Computed values

formula	space group	system	method	remark	result	observed
Ti2Mn3Ge	P6_3/mmc	-	r²SCAN	-	Ge 4p PDOS per atom integrated over occupied states 3.4; occupied Ge 4p band centre relative to EF -3.81 eV	-
PaHSeBr	R3m	-	r2SCAN+rVV10	-	Pugh's ductility index (B/G) 1.71; compressional wave velocity 3.00 km s⁻¹; transverse elastic wave velocity vt 1.72 km s⁻¹; average elastic wave velocity vm 1.91 km s⁻¹; Debye characteristic temperature 201 K; minimum lattice thermal conductivity κ_min 0.45 W/(m K)	-
LiZnPSe4	I-4	-	r2SCAN+rVV10	-	vibrational free energy at 50 K 36 meV per atom; vibrational free energy at 100 K 32 meV per atom; vibrational free energy at 200 K 12 meV per atom; vibrational free energy at 298 K -18 meV per atom; vibrational free energy at 600 K -152 meV per atom; vibrational free energy at 1000 K -387 meV per atom	-
HfTaNiP	P2_1/m	-	r²SCAN	-	D(EF) 0.63 per eV per atom	-
amorphous Hf55Si26Al19 oxide	-	-	r2SCAN+rVV10	a learned potential made the glass	average Born effective charge of Al 2.95 e; average Born effective charge of Hf 4.69 e; average Born effective charge of O -2.12 e; average Born effective charge of Si 3.45 e	-
TiNbMo5	Fmm2	Cr on the Mo site (site 4 of 5), 20% Cr	GGA-PBEsol	-	electronic DOS in a window of about ±0.4 eV centered on the Fermi energy 0.867 states/eV per atom	-
Fr2AmBr4	I4/mmm	-	r2SCAN+rVV10 shifted to the HSE06 gap	-	refractive index perpendicular to the c axis at 589 nm 2.02; refractive index for 589 nm light polarised parallel to the c-axis 1.81	-
SrAu2In2	I4/mmm	-	r²SCAN	-	mean atomic volume 24.9 Å³/atom	SrAu2In2 (Pnma): volume 24.10 Å³/atom (273 K, diffraction)